Calculated properties

DFT-PBEsol predicts that rutile-type rhodium dioxide ((110)-plane biaxial strain: -4.5%) has a volume of 9.6 Å³/atom. DFT-PBEsol predicts that IrHfGe (P-62m) has a volume of 16.1 Å³/atom. PET-OMat-S (machine-learned potential) predicts that cubic perovskite cesium cadmium fluoride has a volume of 19.0 Å³/atom. r2SCAN+D3(BJ) gives defect chalcopyrite HgGa2Se4 (I-4) a volume of 25.7 Å³/atom. DFT (r2SCAN) gives PtRuW$_2$ (Pmm2) a volume of 15.0 Å³/atom. r2SCAN+rVV10 gives WSe$_4$ (C2/c) a volume of 22.2 Å³/atom. GFN1-xTB (tight binding) gives B$_2$NP (P3m1) a volume of 9.0 Å³/atom. PET-MAD-S 1.6 (machine-learned potential) predicts that WZrN (P4/nmm) has a volume of 14.2 Å³/atom. PET-OMat-S (machine-learned potential) gives Ta$_3$Al$_3$C$_4$ (P-3m1) (under 5 GPa pressure) a volume of 12.4 Å³/atom. PET-OMAD-S (machine-learned potential) predicts that Cd$_4$TeSe$_3$ (P-43m) has a volume of 29.6 Å³/atom. DFT (r2SCAN) gives OsRe$_3$ (P6$_3$/mmc) a volume of 14.5 Å³/atom. r2SCAN+rVV10 gives TlHgF2 (P-1) a volume of 19.7 Å³/atom. SevenNet-0 (machine-learned potential) gives Na2HgS2 (I4/mmm) a volume of 26.5 Å³/atom. DFT (r2SCAN) gives FeAgLiF$_6$ (C2/c) a volume of 12.1 Å³/atom. r2SCAN+rVV10 gives LiBeP (P63mc) a volume of 12.0 Å³/atom. Experiment gives LiBeP (P4/nmm) a volume of 13.15 Å³/atom (diffraction). PET-OMAD-S (machine-learned potential) predicts that ZnHgSe2 (P-4m2) has a volume of 25.4 Å³/atom. DFT-PBEsol predicts that Ti$_4$Zr$_2$TaHfSi$_8$ (Cm) has a volume of 15.5 Å³/atom. DFT-PBE predicts that rubidium aluminate (Cmce) has a volume of 17.4 Å³/atom. When RbAlO2 (Fd-3m) is measured, the volume is 15.47 Å³/atom (diffraction). DFT (LDA) predicts that half-Heusler RuNbSb (F-43m) has a volume of 18.7 Å³/atom. r2SCAN+rVV10 predicts that HfSe$_2$S (P2$_1$/m) has a volume of 22.3 Å³/atom. r2SCAN+rVV10 gives monoclinic AlNbO4 (C2/m) a volume of 11.7 Å³/atom. DFT-PBE gives Sn2SiGeO8 (Immm) a volume of 10.7 Å³/atom. r2SCAN+U gives Fe$_2$NiSiO$_6$ (R3) a volume of 9.4 Å³/atom. r2SCAN+rVV10 predicts that Rb2PtP2 (Cmcm) has a volume of 26.3 Å³/atom. DFT (r2SCAN) predicts that Hf$_2$ScP (Pnma) has a volume of 19.6 Å³/atom. PET-OMAD-S (machine-learned potential) predicts that Ga2BP3 (P3m1) has a volume of 17.1 Å³/atom. DFT-PBE gives ScNdSb (I4/mmm) a volume of 27.6 Å³/atom. DFT (LDA) gives stishovite (silica) a volume of 7.7 Å³/atom. Experimentally, it has a volume of 7.76 Å³/atom (diffraction). DFT (r2SCAN) gives Ga$_2$Se$_2$S (Cc) a volume of 24.3 Å³/atom. rigid-ion Morse (force field) gives ZnMgO$_2$ (P3m1) ((0001)-plane biaxial strain: +2%) a volume of 11.9 Å³/atom. DFT-PBE gives half-Heusler hafnium nickel tin a volume of 19.2 Å³/atom. Measurements on HfNiSn (F-43m) find a volume of 18.77 Å³/atom (diffraction). r2SCANh gives PrCuSe2 (P21/c) a volume of 22.9 Å³/atom. When it is measured, the volume is 22.32 Å³/atom (diffraction).